Calculated properties

[DFT-HSE06] monoclinic AlGa₆BAs₈ (space group Pm), neutral Al_Ga defect (site 5 of 6), 64-atom cell: computed widest gap near the Fermi level = 1.021 eV, computed gap between filled and empty levels = 1.021 eV
[DFT-HSE06] AgCuHgGeTe4 (space group I-4), In substituting for Ge, 1 in 4: computed widest gap near the Fermi level = 0.259 eV, computed gap between filled and empty levels = 0.000 eV
[DFT-HSE06] cubic TiSrO₃: computed widest gap near the Fermi level = 3.241 eV, computed gap between filled and empty levels = 3.241 eV; vs lab value: band gap 3.2 eV (bulk)
[mBJ] orthorhombic Al₃BP₃Sb (space group Amm2), Sn_Sb defect, 1 in 4: computed widest gap near the Fermi level = 0.962 eV, computed gap between filled and empty levels = 0.000 eV
[DFT-HSE06] rhombohedral V₂Sr₃O₈ (space group R3̄m): computed widest gap near the Fermi level = 5.287 eV, computed gap between filled and empty levels = 5.287 eV; vs lab value: band gap 3.45 eV (powder, 295 K, UV-visible diffuse reflectance)
[GW (G0W0@r2SCAN)] tetragonal In₂CuLiSe₄ (space group I4̄2m): computed widest gap near the Fermi level = 0.754 eV, computed gap between filled and empty levels = 0.754 eV; vs lab value: In2CuLiSe4 (alloy, I-42d): band gap 1.5 eV
[GW (G0W0@r2SCAN)] Cd4Sn5GeO16 (space group P-1), neutral Sn interstitial, 26-atom cell: computed widest gap near the Fermi level = 1.654 eV, computed gap between filled and empty levels = 1.654 eV
[DFT-HSE06] rhombohedral In₂CaAs₂O₇ (space group R32): computed widest gap near the Fermi level = 4.242 eV, computed gap between filled and empty levels = 4.242 eV
[r2SCAN+rVV10] rhombohedral Al₃In₃PAs₅ (space group R3), Si_Al defect (site 3 of 3), 1 in 6: computed widest gap near the Fermi level = 0.973 eV, computed gap between filled and empty levels = 0.000 eV